First-principles data

1. L12 VCo3, Nb replacing vanadium, on 1 of 8 sublattice sites: r²SCAN substitution energy 0.2 eV
2. TiNbAu in P4/nmm, no. 129: rev-vdW-DF2 formation energy -0.3 eV per atom
3. LaZrAsO in P4/nmm, no. 129: r²SCAN mean Bader basin volume (La) 20.6 Å³, mean Bader basin volume (Zr) 18.0 Å³, mean Bader basin volume (As) 32.1 Å³, mean Bader basin volume (O) 14.2 Å³
4. defect chalcopyrite ZnAl2Se4(100)/hexagonal MoS2(0001) interface: r2SCAN+rVV10 with HSE06 band edges valence offset (film less substrate) -1.64 eV, conduction offset (film less substrate) 0.139 eV
5. KB2TaO6 in Pmn21, no. 31, P replacing O (site 2 of 4), on 1 of 24 sublattice sites: HSE (remark: doubtful) computed widest gap near the Fermi level 1.753 eV
6. BaLa2Mn6Si6 in I4/mmm, no. 139: r²SCAN (remark: metallic, and in good metals electrons carry most of the heat) bulk over shear modulus 1.17, longitudinal sound speed 5.16 km/s, transverse sound speed 3.26 km/s, mean sound speed 3.58 km/s, Debye temperature 396 K, minimum lattice thermal conductivity 0.90 W/(m K)
7. m-ZrO2, Ti in an interstitial position: r2SCAN with HSE06 band edges zero phonon line (electron capture at charge +4) 2.70 eV, relaxation energy (electron capture at charge +4) 1.02 eV, mean phonon energy (electron capture at charge +4) 65 meV, lower bound on the Huang Rhys factor (electron capture at charge +4) 15.6, emission peak if radiative (electron capture at charge +4) 1.68 eV
8. BaPdWO6 in P312, no. 149, temp. 300 K: r²SCAN cubic forces at classical thermal displacements percent of harmonic 16, four phonon percent of heat carrying phonons scattering 6, tunnelling percent of conductivity 5
9. D023 TiAl3 in I4/mmm, (101) surface, ending in half a plane of Al over Al, Al and Ti: r²SCAN outer atoms move out from slab middle (Al) 0.05 Å
10. K2CrOCl5 in Cm, no. 8: HSE largest spin moment on one atom 1.116 μB
11. SrIrAl6 in P4/mmm, no. 123: r²SCAN field gradient Vzz (Sr) 4.94 ×10²¹ V/m², field gradient's asymmetry (Sr) 0.00, quadrupole coupling size (Sr) 36.4 MHz, highest NQR line (Sr) 6.07 MHz
12. ZrAl2Mn3 in P4/mmm, no. 123: rMS-RPBEl density of states within about 0.2 eV of the Fermi level 0.670 states/eV per atom, spin polarisation near the Fermi level -33.71 %, largest spin moment on one atom 3.374 μB
13. Zr2ZnIn3 in I-4m2, no. 119, spin-orbit: if heavy: r²SCAN logarithmic mean energy of the phonons that couple in r2SCAN, with any correction for spin-orbit coupling 14.2 meV, product of λ and the phonons' mean square energy 71.7 meV²
14. CaSiTeO6 in P-31c: r²SCAN electron mass (in the ab plane) 0.51 m_e, electron mass (along c) 1.1 m_e
15. Cd4N2Se in I-4, no. 82: HSE formation energy 0.3 eV per atom
16. Na2Cu2CrTe4 in C2/m: r²SCAN mean Bader charge (Na) 0.86 e, mean Bader charge (Cu) 0.17 e, mean Bader charge (Cr) 1.05 e, mean Bader charge (Te) -0.78 e
17. Zn2Mo3O8 in P63mc, no. 186, p-type carriers: r2SCAN+U + SOC (remark: The holes are so heavy that they may hop rather than move in bands, which the calculation assumes) highest power factor over relaxation time (300 K) 7.0 ×10¹⁰ W/(m K² s), highest power factor over relaxation time (600 K) 7.6 ×10¹⁰ W/(m K² s), highest power factor over relaxation time (900 K) 7.4 ×10¹⁰ W/(m K² s)
18. CaLaZn2Si2 in P-3m1, no. 164: r²SCAN formation energy -0.6 eV per atom
19. C12H8CdN10S2 in Aea2: r2SCAN+rVV10 elastic constant (C44) 6.7 GPa, elastic constant (C55) 10.7 GPa, elastic constant (C66) 6.8 GPa
20. LuScV2O8 in I-4, no. 82: r2SCAN+D3(BJ)-ATM volume 11 Å³ per atom
21. Nb6V in C2/m: r2SCAN+rVV10 volume 17 Å³ per atom
22. K3NaCu2F9 in P-3m1, no. 164: r²SCAN nearest neighbours (Cu–F) 1.90 Å, nearest neighbours (Na–F) 2.19 Å, nearest neighbours (K–F) 2.81 Å
23. Ga0.104In0.896Se in R3m, no. 160, random-alloy phase: r2SCAN+rVV10 volume 29 Å³ per atom
24. CsHS in P21/m, -0.5% biaxial strain in the (010) plane: r²SCAN computed smallest direct gap 3.679 eV
25. interface of Ga0.8125In0.1875Sb with Ga0.875Al0.125Sb on a (001) InAs substrate: HSE06 + SOC electron barrier from the first layer into the second 0.171 eV, hole barrier from the first layer into the second 0.124 eV, computed first layer's gap 0.439 eV, computed second layer's gap 0.733 eV
26. La2YSb3 in C2/m, no. 12: r2SCAN+rVV10 mean Bader charge (La) 1.59 e, mean Bader charge (Y) 1.75 e, mean Bader charge (Sb) -1.64 e
27. UO2 in Fm-3m, no. 225: r2SCAN, corrected for spin-orbit coupling computed band gap 0.3 eV [experimental value: band gap = 2.1 eV (fluorite (cubic), single crystal, spectroscopic ellipsometry)]
28. Cs4AgAuAs2 in C2/m, no. 12: r2SCAN+rVV10 shifted to the HSE06 gap refractive index at long wavelengths 2.63, electronic permittivity 6.91, refractive index at 589 nm 3.39, birefringence at long wavelengths 0.465, birefringence at 589 nm 1.358, onset of direct absorption at 1 per μm 1.74 eV
29. rhombohedral MgAl2Se4(0001)/trigonal GaAsO4(0001) interface: r2SCAN+rVV10 with HSE06 band edges valence offset (film less substrate) 3.22 eV, conduction offset (film less substrate) -0.13 eV
30. SrCuGaSi2 in I-4m2, no. 119, neutral Cu-on-Si antisite defect, 25-atom host supercell, chemical potentials taken from the elemental phases: AM05 (remark: doubtful: it includes the strain energy of another functional's geometry) formation energy 0.1 eV
31. CoPd5Pt6 in Immm: r²SCAN resistivity times mean free path along worst axis 8.48 ×10⁻¹⁶ Ω m², spin polarisation of current 23 %
32. InGaPSb in Pm, no. 6: DFT-LDA computed band gap 0.0 eV